First-principles data

| crystal | space group | system | method | result | measured |
|---|---|---|---|---|---|
| strontium tellurite (SrTeO3) | R3c | - | r2SCAN+rVV10 | mass per unit volume 5.46 g/cm^3; formation energy with respect to competing phases 73 meV/atom; cohesive energy 4.69 eV/atom | SrTeO3 (phase not stated): density 4.82 g/cm³ |
| barium uranate (BaUO4) | I41/a | (114)-oriented surface | r2SCAN+rVV10 | VBM depth below vacuum 4.93 eV | - |
| zircon-type lutetium orthophosphate | - | - | DFT-PBEsol | G_Hill 72.13 GPa; Hill Young's modulus EH 187.7 GPa; c11 294.4 GPa; c12 33.23 GPa; c13 104.2 GPa; c33 381.4 GPa | shear modulus 73.3 GPa (Hill average of elastic constants measured by Brillouin scattering), Young's modulus 192.1 GPa (Hill average of elastic constants measured by Brillouin scattering), C11 320 GPa (Brillouin scattering), C12 36 GPa (Brillouin scattering), C13 115 GPa (Brillouin scattering), C33 382 GPa (Brillouin scattering) |
| rutile stannic oxide | - | ε_biax = +1.5% in the (001) plane | DFT-PBEsol | cell volume per atom 12.4 Å^3/atom | unstrained SnO2 (P42/mnm): volume 11.92 Å³/atom (diffraction) |
| HfTa2CAs | Cmcm | - | DFT-r2SCAN | mass per unit volume 13.82 g/cm^3; formation energy with respect to competing phases 172 meV/atom; cohesive energy 7.26 eV/atom; total DOS at the Fermi energy 0.47 per eV per atom | - |
| MnClF | R-3m | - | r2SCAN+rVV10 | exfoliation energy normalised by in-plane area 13.2 meV/Å² | - |
| Mg-In compound MgIn3 | Pm-3m | - | DFT-PBEsol | intrinsic coherence length ξ0 1204 nm; product λ⟨ω²⟩ of EPC constant and mean square phonon frequency 62 meV²; superconducting gap anisotropy on the Fermi surface 42 %; λL (clean limit) 28 nm; electron-phonon-coupling-weighted log-average phonon energy 7.8 meV | - |
| lithium tin antimonide LiSnSb | R3m | - | PBEsol, Reuss's bound at 300 K | PBEsol Reuss bulk modulus KR at 300 K 23 GPa | - |
| foordite tin niobate | - | - | r2SCAN with independent particles and HSE06's gap, at 589 nm | optical birefringence at λ = 589 nm (provided ħω is below the direct bandgap) 0.331; sub-direct-gap refractive index n(589 nm) 2.62 | - |
| gold arsenide AuAs | P212121 | - | r2SCAN+rVV10 | mass per unit volume 10.98 g/cm^3; cohesive energy 3.28 eV/atom; total DOS at the Fermi energy 0.075 per eV per atom | - |
| Hg in Al18Ga12In6N36 | - | - | VASP (PBE) | energy of the defect level above the VB edge 0.5846 eV; energy barrier for hole capture 0.377 eV; radiative electron-capture coefficient Cn 0.590 10⁻¹³ cm³/s | - |
| lanthanum oxysulfide (La2O2S) | I4/mmm | - | DFT-PBE | cell volume per atom 20.0 Å^3/atom | La2O2S (P-3m1): volume 19.70 Å³/atom (diffraction) |